First-principles data

| crystal | space group | system | method | result | experimental value |
|---|---|---|---|---|---|
| rock-salt strontium monotelluride (SrTe) | - | - | DFT (LDA) | mean linear thermal expansion coefficient at 300 K 14.23 10⁻⁶/K; mean Grüneisen parameter at 300 K 1.442; heat capacity at constant pressure at 300 K 49.74 J/(mol K); entropy at 298.15 K 89.70 J/(mol K) | - |
| Ca3TlCd2 | P-3m1 | - | PET-OMAD-S (machine-learned potential) | mean linear thermal expansion coefficient at 300 K 20.25 10⁻⁶/K; mean Grüneisen parameter at 300 K 1.436; heat capacity at constant pressure at 300 K 149.58 J/(mol K); entropy at 298.15 K 273.36 J/(mol K) | - |
| rock-salt HfN | Fm-3m | at 6 GPa | PET-OMAD-S (machine-learned potential) | mean linear thermal expansion coefficient at 300 K 6.626 10⁻⁶/K; mean Grüneisen parameter at 300 K 1.824; heat capacity at constant pressure at 300 K 38.98 J/(mol K); entropy at 298.15 K 43.22 J/(mol K) | HfN (Fm-3m) at ambient pressure: heat capacity 40.4 J/(mol K); HfN (cubic, Fm-3m) at ambient pressure: standard entropy 45.2 J/(mol K) (298 K); HfN (fcc, Fm-3m) at ambient pressure: linear thermal expansion coefficient 6.9 10⁻⁶/K |
| Sc3SnB | Pm-3m | - | PBEsol, quasi-harmonic to first order, at constant pressure | heat capacity at constant pressure at 300 K by PBEsol 110.5 J/(mol K) | - |
| Cu2HgNi | #123 | - | PET-OMAD-S (machine-learned potential) | lowest optical phonon at the zone centre (negative if imaginary) 105.9 cm⁻¹; mean linear thermal expansion coefficient at 300 K 15.73 10⁻⁶/K; mean Grüneisen parameter at 300 K 2.315; heat capacity at constant pressure at 300 K 98.60 J/(mol K); entropy at 298.15 K 146.76 J/(mol K) | - |
| half-Heusler IrSbTi | - | element: Sb | r2SCAN, harmonic, at constant volume | harmonic heat capacity at 298 K by r2SCAN 69.6 J/(mol K) | - |
| Ni5PZn | #123 | double counting: fixed, kelvin: 600 | PBEsol+DMFT at 600 K with a fixed double counting | magnetic ions' share of the states at the poorer edge of the gap by DMFT, taken as 0 if there is no gap or a wide band sets it 0.0 %; electronic heat capacity coefficient by DMFT 14.0 mJ/(mol K²) | - |
| NaLi5Sb2 | P3m1 | - | DFT-PBEsol | entropy at 298.15 K 238.32 J/(mol K); long-wavelength refractive index (mean over directions) 2.886 | - |
| ordered Ge0.125Si0.875 | #160 | - | DFT-PBEsol | lowest optical phonon at the zone centre (negative if imaginary) 77.08 cm⁻¹; mean linear thermal expansion coefficient at 300 K 2.973 10⁻⁶/K; thermal expansion coefficient across the c axis at 300 K 2.946 10⁻⁶/K; thermal expansion coefficient along the c axis at 300 K 3.026 10⁻⁶/K; mean Grüneisen parameter at 300 K 0.486; heat capacity at constant pressure at 300 K 20.42 J/(mol K) | - |
| L12 YPt3 | Pm-3m | - | DFT-PBEsol | lowest optical phonon at the zone centre (negative if imaginary) 124.0 cm⁻¹; mean linear thermal expansion coefficient at 300 K 9.581 10⁻⁶/K; mean Grüneisen parameter at 300 K 2.335; heat capacity at constant pressure at 300 K 100.04 J/(mol K); entropy at 298.15 K 155.60 J/(mol K) | - |
| AgAuBr4 | #140 | element: Ag | PET-MAD, harmonic (on a structure that the potential relaxed and DFT didn't) | ratio of the lowest phonon gap's upper edge to its lower (1 if there is no gap) by a learned potential 1.51; zero-point energy by a learned potential 18.1 meV per atom; vibrational entropy at 298 K by a learned potential 296.4 J/(mol K); harmonic heat capacity at 298 K by a learned potential 145.8 J/(mol K); mean frequency of Ag's vibrations by a learned potential 47 cm⁻¹ | - |
| carbon dioxide (CO2) | #122 | - | DFT-PBEsol | lowest optical phonon at the zone centre (negative if imaginary) 341.8 cm⁻¹; mean linear thermal expansion coefficient at 300 K 4.052 10⁻⁶/K; thermal expansion coefficient across the c axis at 300 K 5.345 10⁻⁶/K; thermal expansion coefficient along the c axis at 300 K 1.466 10⁻⁶/K; mean Grüneisen parameter at 300 K 0.708; heat capacity at constant pressure at 300 K 33.66 J/(mol K) | - |
| yttrium monoaluminate (YAlO3) | #167 | - | PET-MAD, harmonic (on a structure that the potential relaxed and DFT didn't) | ratio of the lowest phonon gap's upper edge to its lower (1 if there is no gap) by a learned potential 1; zero-point energy by a learned potential 73.7 meV per atom; vibrational entropy at 298 K by a learned potential 87.5 J/(mol K); harmonic heat capacity at 298 K by a learned potential 90.5 J/(mol K) | YAlO3 (Pnma): heat capacity 91.3 J/(mol K) (298 K, quoted from Aggarwal et al.) |
| ε-iron monosilicide (FeSi) | #198 | at 4 gigapascals | DFT-PBEsol | lowest optical phonon at the zone centre (negative if imaginary) 216.4 cm⁻¹; mean linear thermal expansion coefficient at 300 K 6.397 10⁻⁶/K; mean Grüneisen parameter at 300 K 1.552; heat capacity at constant pressure at 300 K 41.06 J/(mol K); entropy at 298.15 K 35.74 J/(mol K) | FeSi (P213) at ambient pressure: linear thermal expansion coefficient 12.7 10⁻⁶/K (293 to 1343 K), heat capacity 49.8 J/(mol K) (298 K), standard entropy 11 cal/(mol K) (298 K) |
| theta-Al2Cu | - | - | DFT-PBEsol | lowest optical phonon at the zone centre (negative if imaginary) 145.7 cm⁻¹; mean linear thermal expansion coefficient at 300 K 14.80 10⁻⁶/K; thermal expansion coefficient across the c axis at 300 K 12.16 10⁻⁶/K; thermal expansion coefficient along the c axis at 300 K 20.07 10⁻⁶/K; mean Grüneisen parameter at 300 K 1.823; heat capacity at constant pressure at 300 K 70.92 J/(mol K) | linear thermal expansion coefficient 16.1 10⁻⁶/K, heat capacity 73.56 J/(mol K) (290 to 373 K, mean over 17-100 C) |
| ordered KBr0.25Cl0.75 | #221 | - | PET-OMAD-S (machine-learned potential) | mean linear thermal expansion coefficient at 300 K 41.23 10⁻⁶/K; mean Grüneisen parameter at 300 K 1.664; heat capacity at constant pressure at 300 K 51.80 J/(mol K); entropy at 298.15 K 88.26 J/(mol K) | - |